Ni7GaAs2 (I4/mmm) | r²SCAN | density: 8.50 g/cm³ | energy above competing phases: 23 meV/atom | cohesive energy: 4.37 eV/atom | states at Fermi level: 0.35 per eV per atom
cubic VMnFeSi (F-43m) | r²SCAN | nearest neighbours (Mn–Si): 2.42 Å | nearest neighbours (V–Fe): 2.42 Å | nearest neighbours (V–Mn): 2.42 Å
ScAuCuGa (F-43m), (110) surface, 6.7 Å film | HSE06 | work function: 4.1 eV
triclinic CuPbAsO4 (P-1), neutral copper antisite on the lead site (Cu_{Pb}), supercell of 28 atoms | HSE12 | theoretical widest gap near the Fermi level: 2.035 eV | theoretical gap between filled and empty levels: 1.614 eV | net spin moment of the cell: 1 μB | largest spin moment on one atom: 0.825 μB
YMgAu4Al2 (R-3m) | r²SCAN | field gradient's asymmetry (Y): 0.00 | field gradient Vzz (Mg): 0.46 ×10²¹ V/m² | field gradient's asymmetry (Mg): 0.00 | quadrupole coupling size (Mg): 2.23 MHz | highest NQR line (Mg): 0.668 MHz
cubic K2GdIrO6 (Fm-3m) | r²SCAN | electrons per atom (filled shells, Ir 5d): 5.8 | band centre from the Fermi level (filled shells, Ir 5d): -5.81 eV | electrons per atom (filled shells, O 2p): 4.8 | band centre from the Fermi level (filled shells, O 2p): -2.65 eV
Si (elemental silicon), cobalt-indium pair (Co_{i}–In_{Si}) | HSE06 | net spin moment (charge 0): 2 μB
hexagonal Hf6Bi2P (P-62m), lattice parameters set to Ti6Bi2P values | PBEsol | reflectance at 589 nm: 58.00 % | refractive index at 589 nm: 3.889 | extinction coefficient at 589 nm: 3.624 | refractive index at 193 nm: 2.108 | extinction coefficient at 193 nm: 2.233
tetragonal Be2SnPbP4 (I-4) | PET-OMAD-S (machine-learned potential) | lowest optical phonon at the zone centre (negative if imaginary): 84.94 cm⁻¹
B33 HfPt (Cmcm) | HSE06, corrected for spin-orbit coupling | energy of formation: -1.3 eV per atom [experimental value: formation enthalpy -226 kJ/mol (experimental value quoted from Gachon et al.)]
hexagonal La3CuSiSe7 (P6_3) | r2SCAN+rVV10 and r2SCAN | electron Frohlich coupling: 1.37 | electron polaron binding: 32 meV | electron polaron mass: 0.94 m_e | hole Frohlich coupling: 1.70 | hole polaron binding: 40 meV | hole polaron mass: 1.4 m_e
orthorhombic LaNiIn2 (Cmcm) | r²SCAN | field gradient Vzz (La): 10.5 ×10²¹ V/m² | field gradient's asymmetry (La): 0.51 | quadrupole coupling size (La): 52.1 MHz | highest NQR line (La): 10.9 MHz | field gradient Vzz (Ni): -2.73 ×10²¹ V/m² | field gradient's asymmetry (Ni): 0.82
tetragonal Fe3CoNi (P4mm) | PBEsol | energy of formation: 0.0 eV per atom
Ra2CmOsO6 (Fm-3m) | HSE06 | theoretical least direct gap: 2.54 eV
Hf2NiP2 (P63/mmc) | r²SCAN | states at the Fermi level: 0.14 per eV per atom
Tl2SbF5 (Cmcm) | r2SCAN+rVV10 | nearest neighbours (Sb–F): 1.97 Å | nearest neighbours (Tl–F): 2.69 Å
tetragonal MgHfPt2Sb2 (I-42d) | r2SCAN + spin-orbit coupling (remark: The undoped crystal's own electrons and holes change the coefficient by 10 μV/K or more up to 10¹⁹ per cm³ at 300 K, up to 10¹⁹ at 600 K and up to 10²⁰ at 900 K, and the second set's often at heavier doping and lower temperature too. Those values hang on the gap, and on giving electrons and holes the same relaxation time. HSE06 gives these bands a gap of 0.07 eV) | undoped Seebeck coefficient (a, 300 K): 11 μV/K | undoped Seebeck coefficient (a, 600 K): 29 μV/K | undoped Seebeck coefficient (a, 900 K): 42 μV/K | undoped Seebeck coefficient (c, 300 K): -58 μV/K | undoped Seebeck coefficient (c, 600 K): -22 μV/K | undoped Seebeck coefficient (c, 900 K): 12 μV/K
orthorhombic ordered Cd0.2Zn0.8Se0.8S0.2 (Imm2) | GW (G₀W₀@r2SCAN) | theoretical least direct gap: 2.57 eV | quasiparticle weight at valence top: 0.78 | quasiparticle weight at conduction bottom: 0.80 | theoretical band gap with spin-orbit coupling: 2.47 eV | theoretical least direct gap with spin-orbit coupling: 2.47 eV
tetragonal CsMnF4 (P4/n) | r2SCAN + spin-orbit coupling | orbital moments (spins along a, Mn): -0.016 μB
orthorhombic Ca2LaPt2PdGa3 (Amm2) | HSE06 | volume: 21 Å³ per atom
tetragonal Sr2RuCuN (P4/mmm) | r²SCAN | elastic constant (C11): 114 GPa | elastic constant (C12): 20.4 GPa | elastic constant (C13): 28.1 GPa | elastic constant (C33): 340 GPa | elastic constant (C44): 22.2 GPa | elastic constant (C66): 22.5 GPa
monoclinic Ti8AlSn2 (C2/m) | r²SCAN | theoretical band gap: 0.0 eV
tetragonal MgZr2Rh (P4mm) | r²SCAN | interband ε2 (3 eV): 16 | interband ε2 (5 eV): 7.6
tetragonal V4Co5Sb5(312) (I-4), V4Co3Sb4-terminated, with CoSb beneath | r²SCAN | work function: 4.4 eV
orthorhombic SmCrO3 (samarium orthochromite) (Pnma) | optB88-vdW (remark: in its own antiferromagnetic order; 4f moments left out) | net moment: 0.0 μB per atom
La6Zn5In (Cmmm) | r²SCAN | unscreened plasma energy of free electrons: 3.30 eV | least unscreened plasma energy over polarisations: 3.21 eV | lowest plasmon: 11.69 eV | plasmonic quality −ε1/ε2 at 633 nm: 0.19 | sunlight absorbed by an opaque piece: 38 % | daylight through a 10 nm film: 21 %
orthorhombic Tl2SrCuBr5 (Cmc2_1) | r2SCAN+rVV10 | quadrupole coupling size (Cu): 9.52 MHz | highest NQR line (Cu): 5.09 MHz
triclinic Li2CoW2O8 (P-1) | r2SCAN+U | mean on site force constant (Li): 54 N/m | mean on site force constant (Co): 160 N/m | mean on site force constant (W): 800 N/m | mean on site force constant (O): 263 N/m
triclinic Cu2WO4 (P-1), substitutional fluorine on the oxygen site (F_{O}), Wyckoff site 2i, x = 0.49, y = 0.45, z = 0.66 | r2SCAN with HSE06 band edges | unpaired electrons (charge +1): 0.00 | unpaired electrons (charge 0): 1 | unpaired electrons (charge -1): 0.00
trigonal K3UGe2O8 (P-3m1) | r2SCAN+U | energy above hull: 51 meV/atom | density: 4.64 g/cm³
rhombohedral Fe6Ga (R-3m) | r²SCAN | absorption of a small sphere in water (400 to 700 nm): 16 μm²/μm³ | absorption of a small sphere in water (700 to 1350 nm): 5.5 μm²/μm³
ZrTiTe4 (P2/m) | HSEsol | theoretical band gap: 0.0 eV